{"formula": "calcium lanthanum sulphide", "sg": "Pbam", "xc": "r2SCAN meta-GGA", "calculated VBM–CBM gap [eV]": 1.74, "experiment": "CaLa2S4 (Th3P4 type, I-43d): band gap = 2.7 eV (powder)"}
{"formula": "CsMn4P3", "sg": "P4/mmm", "xc": "r2SCAN+rVV10", "max. atomic moment [μ_B]": 3.73, "magnetisation μ0M [T]": 0.00, "energy of the lowest non-ferromagnetic order relative to the ferromagnetic state [meV per magnetic atom]": -284.4}
{"formula": "HgBe2P2", "sg": "P-3m1", "xc": "DFT (PBEsol)", "V/N [Å^3/atom]": 15.1}
{"formula": "Ga2PSb", "sg": "I-42d", "xc": "HSE06 hybrid DFT", "calculated VBM–CBM gap [eV]": 1.66}
{"formula": "ThPtP", "sg": "P-6m2", "xc": "r2SCAN meta-GGA", "calculated density [g cm⁻³]": 12.40, "signed distance to the hull of all other phases (positive above) [meV/atom]": -43, "energy of cohesion [eV per atom]": 6.48, "density of states at the Fermi energy [per eV per atom]": 0.68}
{"formula": "Ba2(BO3)I", "sg": "P-421m", "xc": "DFT (PBE)", "calculated density [g cm⁻³]": 4.26, "signed distance to the hull of all other phases (positive above) [meV/atom]": 55, "energy of cohesion [eV per atom]": 5.49}
{"formula": "GaP doped to 10^17.45 cm⁻³ with zinc, grown at 550 °C in 10^−1 bar of hydrogen with the anion chemical potential a fraction 0.45 of the way from the anion-poor to the anion-rich limit, and subsequently annealed at 550 °C", "xc": "VASP (PBEsol)", "log10 of the free hole concentration p in cm⁻³": 17.40, "supersaturation in energy terms [eV]": -0.737}
{"formula": "ScAuSi", "sg": "P-62m", "xc": "r2SCAN meta-GGA", "calculated density [g cm⁻³]": 8.61, "signed distance to the hull of all other phases (positive above) [meV/atom]": 9, "energy of cohesion [eV per atom]": 4.84, "density of states at the Fermi energy [per eV per atom]": 0.22}
{"formula": "Ta3WTe2", "sg": "Pmma", "xc": "r2SCAN+rVV10", "calculated density [g cm⁻³]": 12.88, "signed distance to the hull of all other phases (positive above) [meV/atom]": 109, "energy of cohesion [eV per atom]": 6.57, "density of states at the Fermi energy [per eV per atom]": 0.70}
{"formula": "Mn11SiO24", "sg": "P2", "xc": "r2SCAN+U", "calculated density [g cm⁻³]": 5.21, "signed distance to the hull of all other phases (positive above) [meV/atom]": 37}
{"formula": "MoNi2B", "sg": "Cmcm", "xc": "a learned potential, Reuss's bound at 300 K, on a structure that the potential relaxed and DFT didn't", "Reuss bulk modulus at 300 K from a machine-learning interatomic potential [GPa]": 259.2}
{"formula": "K2CaRhSi", "sg": "P4/nmm", "xc": "r2SCAN meta-GGA", "calculated density [g cm⁻³]": 2.12, "energy of cohesion [eV per atom]": 3.26}
{"formula": "B2 ScCd", "sg": "Pm-3m", "xc": "r2SCAN meta-GGA", "calculated VBM–CBM gap [eV]": 0.00}
{"formula": "KAuF4", "sg": "Pm-3m", "xc": "HSE06 hybrid DFT", "calculated smallest direct band-gap energy Eg,dir [eV]": 4.86}
{"formula": "Sn2(BF4)Cl3", "sg": "P31m", "xc": "rev-vdW-DF2", "calculated density [g cm⁻³]": 3.74}
{"formula": "Li2PdTe", "sg": "Fm-3m", "xc": "r2SCAN meta-GGA", "calculated density [g cm⁻³]": 6.24, "signed distance to the hull of all other phases (positive above) [meV/atom]": 252, "energy of cohesion [eV per atom]": 3.03, "density of states at the Fermi energy [per eV per atom]": 0.31}
{"formula": "RbKCoO3", "sg": "P21/m", "xc": "r2SCAN+U", "V/N [Å^3/atom]": 18.9}
{"formula": "InAl", "sg": "Fd-3m", "xc": "DFT (PBEsol)", "remark": "doubtful", "Fermi-surface average of vF [10⁵ m/s]": 12.34}
{"formula": "Ge2SbP3", "sg": "Pnma", "case": "temperature: 300, bands: hse06, carriers: holes, doping: 19", "xc": "AMSET without the carriers' screening of phonons (r2SCAN's bands fitted to HSE06's, with spin-orbit coupling)", "Fröhlich scattering rate for holes in the pristine material at 300 K [per ps]": 7.4, "AMSET thermopower at 300 K for 10¹⁹ cm⁻³ hole doping [uV/K]": 303}
{"formula": "RaSr2Cl6", "sg": "Immm", "xc": "r2SCAN+rVV10", "ΔEf [eV per atom]": -2.92}
{"formula": "FeSb2O6", "sg": "Immm", "xc": "r2SCAN+U", "shear modulus [GPa]": 104.6, "modulus of elasticity [GPa]": 263}
{"formula": "Hf3Zr3NiTe2", "sg": "I4mm", "xc": "r2SCAN meta-GGA", "V/N [Å^3/atom]": 23.0}
{"formula": "lithium phosphorodifluoridate", "sg": "Cmcm", "xc": "r2SCAN+rVV10", "bulk modulus [GPa]": 40}
{"formula": "Ca2HgO3", "sg": "Amm2", "xc": "r2SCAN meta-GGA", "calculated density [g cm⁻³]": 5.97, "signed distance to the hull of all other phases (positive above) [meV/atom]": 42, "energy of cohesion [eV per atom]": 4.50}
{"formula": "Li6SrRh", "sg": "R-3m", "xc": "r2SCAN meta-GGA", "V/N [Å^3/atom]": 21.5}
{"formula": "zinc-blende AlP", "sg": "F-43m", "case": "+1.6% biaxial strain in the (110) plane, other dimensions held", "xc": "PET-OMAD-S (machine-learned potential)", "lowest zone-center optical phonon frequency (negative if imaginary) [cm-1]": 412.4}
{"formula": "BaCu2Ga", "sg": "P63/mmc", "xc": "linear response in PBEsol", "electron-phonon mass enhancement parameter λ": 0.62}
{"formula": "RuRh6B3", "sg": "P63mc", "xc": "r2SCAN meta-GGA", "net magnetic moment μ [μ_B/atom]": 0.00}
{"formula": "GaInN2", "sg": "P-4m2", "xc": "PET-OMAD-S (machine-learned potential)", "Hill shear modulus [GPa]": 70.21, "Hill-averaged Young's modulus [GPa]": 182.6, "C11 [GPa]": 268.1, "C12 [GPa]": 61.03, "C13 [GPa]": 123.8, "C33 [GPa]": 216.7}
{"formula": "SrB2O3F2", "sg": "P212121", "xc": "G0W0 with the Bethe-Salpeter equation (from r2SCAN)", "lowest zero-momentum exciton energy EX (G0W0/BSE) [eV]": 10.52, "calculated Eb of the optical-gap exciton [eV]": 0.88}
{"formula": "BaAu2In2", "sg": "Pnma", "xc": "r2SCAN meta-GGA", "V/N [Å^3/atom]": 26.3, "experiment": "volume = 25.51 Å³/atom (293 K, diffraction)"}
{"formula": "Ca2PdAu", "sg": "Fm-3m", "xc": "r2SCAN meta-GGA", "net magnetic moment μ [μ_B/atom]": 0.00}